First-principles data

rock salt calcium selenide (Fm-3m, #225), pressure: 6 GPa / PET-OMAD-S (machine-learned potential) (remark: without LO-TO splitting) / top zone-centre optical mode 220 cm^-1; vs lab value: CaSe (Fm-3m) at ambient pressure: highest zone-centre phonon 168 cm⁻¹ (single crystal, infrared reflection)
PdY₂Ge₃ (P6/mmm, #191) / r²SCAN / fraction of incident solar radiation absorbed by a flat surface 50 % / plasmonic quality factor −ε_1/ε_2 at 300 nm 0.25 / reflectance at 300 nm 49 % / visible light transmittance of a film 10 nm thick 21 % / polarization contrast in reflectance at 300 nm 14 points
imiterite (Ag2HgS2) (P21/c) / r²SCAN+D4 / net magnetization 0.00 μB/atom
Mn₂AsBr (P-3m1, #164) / r²SCAN+U+rVV10 / net magnetization 0.00 μB/atom
ScNbSnB2 (P3m1) / a learned potential, at 300 K with vibrations, on a structure that the potential relaxed and DFT didn't / MLIP atomic volume at 300 K with phonon contributions 14.01 A^3/atom
ScAuMgS₃ (R3m, #160) / r²SCAN+rVV10 / computed lowest direct bandgap 1.91 eV
Co₂Sr₇O₁₀ (Imm2, #44) / r²SCAN / formation enthalpy -2.54 eV/atom
cesium nonachlorodibismuthate (P-3m1, #164) / r²SCAN+rVV10 / net magnetization 0.00 μB/atom